| formula | space group | theory | result | measured |
|---|---|---|---|---|
| Ni6ZnAl | #187 | r²SCAN | Js 0.32 T; spin polarization P at the Fermi energy -59 % | - |
| Eu(OH)2Cl | P21/m | r²SCAN | Js 0.96 T | - |
| Y6MnAl2 | #189 | r²SCAN | Js 0.018 T; spin polarization P at the Fermi energy -43 % | - |
| MoFe3 | #123 | r²SCAN | Js 1.60 T; spin polarization P at the Fermi energy 8 % | - |
| Mn3SBr7 | #143 | r²SCAN+U+rVV10 | Js 0.50 T | - |
| Rb3Tl3PuBr8 | #166 | r²SCAN+U | Js 0.11 T | - |
| ZrTiTe3 | #36 | r²SCAN+rVV10 | Js 0.16 T; spin polarization P at the Fermi energy 46 % | - |
| AcRhPuO6 | #149 | r²SCAN | Js 0.17 T | - |
| Co6RhPt | #187 | r²SCAN | Js 1.54 T; spin polarization P at the Fermi energy -66 % | - |
| KNa2PuCl6 | #146 | r²SCAN+U | Js 0.20 T | - |
| CuAl2Cl8 | #14 | r²SCAN+U+rVV10 | Js 0.042 T | - |
| La2Co2P2N | #12 | r²SCAN | Js 0.26 T; spin polarization P at the Fermi energy -8 % | - |
| Co5Pt2 | #12 | r²SCAN | Js 1.40 T; spin polarization P at the Fermi energy -66 % | - |
| Ba2RhN | #123 | r²SCAN+rVV10 | Js 0.047 T; spin polarization P at the Fermi energy -24 % | - |
| LiPbMoF6 | #163 | r²SCAN+U | Js 0.26 T | - |
| Rb2MgV3F12 | C2/m | r²SCAN+U | Js 0.29 T; spin polarization P at the Fermi energy 100 % | - |
| CsTlCuCl6 | #5 | r²SCAN+rVV10 | Js 0.041 T | - |
| Sr3Ni4Ge4 | I-43m | r²SCAN | Js 0.10 T; spin polarization P at the Fermi energy 21 % | - |
| CrMnPd14 | #123 | r²SCAN | Js 0.18 T; spin polarization P at the Fermi energy -46 % | - |
| C14H20CoN18S2 | #2 | r²SCAN+rVV10 | Js 0.062 T | - |
| LiTlNpCl6 | #163 | r²SCAN+U | Js 0.13 T | - |
| Li4Mn3O7 | P-1 | r²SCAN+U | Js 0.28 T | - |
| BaCa14Mg | #38 | r²SCAN | Js 0.006 T | - |
| Sr2CrReO6 | #225 | r²SCAN+U | Js 0.098 T; spin polarization P at the Fermi energy -100 % | Sr2CrReO6 (Fm-3m): saturation moment per atom = 0.129 μB (film, magnetometry) |
| KPuTeS | #160 | r²SCAN+rVV10 | Js 0.47 T | - |
| Ni2Pt3Ag | P4/mmm | r²SCAN | Js 0.40 T; spin polarization P at the Fermi energy -57 % | - |
| K4Pu3TiSe8 | #166 | r²SCAN+rVV10 | Js 0.41 T | - |
| Hf6MoFe5 | #65 | r²SCAN | Js 0.12 T; spin polarization P at the Fermi energy -54 % | - |
| Ni2FePdO6 | #146 | r²SCAN+U | Js 0.23 T; spin polarization P at the Fermi energy -100 % | - |
| CoPd4Pt | #12 | r²SCAN | Js 0.52 T; spin polarization P at the Fermi energy -63 % | - |
| Li2Cr3WO8 | #9 | r²SCAN+U | Js 0.33 T | - |
| Ca2Al3Si3O13 | P21/m | r²SCAN | Js 0.052 T | - |